Computed values

Formula  Space group  System  Method  Remark  Result  expt.
CrNaCs<sub>2</sub>Cl<sub>6</sub>  Fm-3m, no. 225  u: 7.0, double counting: following, kelvin: 600  PBEsol+DMFT at 600 K with U = 7 eV, paramagnetic  -  DMFT bandgap E<sub>g</sub> in the PM phase 2.3 eV; largest long-lived local moment along one axis in paramagnetic DMFT 3.1 Bohr magnetons; largest unscreened (instantaneous) local moment along one axis within DMFT 3.21 Bohr magnetons  -
RhCrTe  F-43m, no. 216  -  PBEsol  -  volume 18.5 Å³/atom  -
MnHPO3  R-3  double counting: following, kelvin: 600  PBEsol+DMFT at 600 K, paramagnetic  -  paramagnetic DFT+DMFT gap 6.2 eV; largest long-lived local moment along one axis in paramagnetic DMFT 4.9 Bohr magnetons; largest unscreened (instantaneous) local moment along one axis within DMFT 4.87 Bohr magnetons  -
Zr<sub>3</sub>Lu<sub>2</sub>O<sub>9</sub>  P-1, no. 2  -  r2SCAN  -  ε<sub>∞</sub> 4.56; lowest optical phonon frequency ω<sub>opt</sub>(Γ) 75 cm^-1; wavenumber of the highest vibrational mode at the Brillouin zone center with TO–LO splitting 698 cm^-1; average frequency ω<sub>avg</sub> of the polar lattice vibrations 205 cm^-1  -
anticotunnite Na<sub>2</sub>S  -  -  r2SCAN  -  volume 21.1 Å³/atom  Na2S (Fm-3m): volume = 23.39 Å³/atom (diffraction)
TaFeMnO<sub>6</sub>  P-42<sub>1</sub>m, no. 113  transition: Néel  r²SCAN fit to orders, mean field  -  Néel temperature in the mean-field approximation from a fit to the energies of magnetic configurations 614 K  -
Be(BF4)2  P-4  -  r2SCAN  -  heat of formation -3.10 eV atom⁻¹  -
Lu6Co6Ni16Al  R-3m  -  r2SCAN  -  max. atomic moment 1.65 Bohr magnetons; saturation magnetization 0.39 T; spin polarization ratio at the Fermi energy (absolute value) 58 %; FM stabilisation energy against the most favourable competing order 64 meV per magnetic atom  -
SrSiF6  R-3m  -  PET-OMAD, quasi-harmonic to first order (on a structure that the potential relaxed and DFT didn't)  -  mean linear thermal expansivity at 300 K calculated with a machine-learned force field (MLFF) 26.0 ×10⁻⁶ K⁻¹; MLIP-predicted coefficient of thermal expansion α<sub>a</sub> at 300 K 23.9 ×10⁻⁶ K⁻¹; linear thermal expansion coefficient along the b axis at 300 K from a machine-learned potential 23.9 ×10⁻⁶ K⁻¹; α<sub>c</sub> (300 K, MLIP) 30.3 ×10⁻⁶ K⁻¹  -
GeSi alloy (Si fraction: 46%, dopant: Ga, doping level: 10^19.6/cm³, growth temperature: 750 °C)  -  -  VASP (PBEsol)  -  base-10 logarithm of the hole concentration per cm³ 19.60; thermal ionisation energy of the acceptor 0.0209 eV; supersaturation (μ − μ<sub>sat</sub>) -0.376 eV  -
InTl<sub>4</sub>BrCl<sub>4</sub>  R-3m, no. 166  -  G0W0 with spin-orbit coupling  -  computed E<sub>g</sub> 2.76 eV  -
ZnCu<sub>2</sub>GeTe<sub>4</sub>  I-42m, no. 121  -  r²SCAN+rVV10  -  volume 26.8 Å³/atom  -
HfSSe  C2/m, no. 12  nanosheet, 2 layers thick  PBE+D3(BJ)  -  energy of cleavage 0.42 J m⁻²  -
antifluorite Rb2Te  Fm-3m  -  PBEsol  -  minimum optical phonon frequency ω<sub>min</sub> at the Γ point (imaginary modes negative) 71.90 cm^-1  -
AlB2-type YB<sub>2</sub>  -  under uniaxial strain of -1% in the [11-20] direction  r2SCAN  -  N(E) within ~0.2 eV of E<sub>F</sub> 0.288 states/eV per atom; ⟨v<sub>F</sub>⟩ 6.516 10⁵ m/s; Drude plasma energy ħω_p averaged over directions 5.258 eV; orientationally averaged ρλ figure of merit 12.00 10⁻¹⁶ Ω m²; E<sub>strain</sub> 1.352 meV per atom; longitudinal stress in uniaxial tension (+) or compression (−) -3.604 GPa  -
Cd<sub>2</sub>CaP<sub>2</sub>  P-3m1, no. 164  -  PBEsol  -  computed min. direct gap 0.889 eV  band gap = 1.58 eV (powder, photoluminescence)
Ca3Y(BO3)3  Cm  -  r2SCAN  -  net spin moment 0.00 μ_B/atom  -
VNbS4  P-6m2  neutral Nb vacancy, 24-atom cell  PBE+D3(BJ)  -  N(E) within ~0.4 eV of E<sub>F</sub> 0.563 states/eV per atom; spin polarization around the Fermi energy -13.19 %; total spin moment per cell 2.495 Bohr magnetons; maximum atom-resolved spin moment 0.645 Bohr magnetons  -
monazite-type CaSO4  P21/c  -  DD-RSH-CAM  -  computed E<sub>g</sub> 10.83 eV  -
cubic K<sub>2</sub>SiF<sub>6</sub>  -  -  PBEsol  doubtful  directionally averaged hole effective mass (harmonic mean) 5.436 m0  -
3R-MoSe<sub>2</sub>  -  nanosheet, 2 layers thick  PET-OMat-S+D3(BJ) (machine-learned potential)  -  energy of cleavage 0.57 J m⁻²  -
Rh<sub>3</sub>NbB(100) surface  Pm-3m, no. 221  alternative slab cut  r2SCAN  perhaps lowered by a distortion  E<sub>surf</sub> 1.28 J m⁻²  -
AlScB<sub>4</sub>  P6/mmm, no. 191  -  phonons alone in r²SCAN, at 300 K  -  electron MFP at 300 K from r²SCAN 16.5 nm  -
LiBi2SbO6  R3  -  PBEsol, of the electrons alone, at long wavelengths  -  refractive index n 2.373; double refraction 0.074  -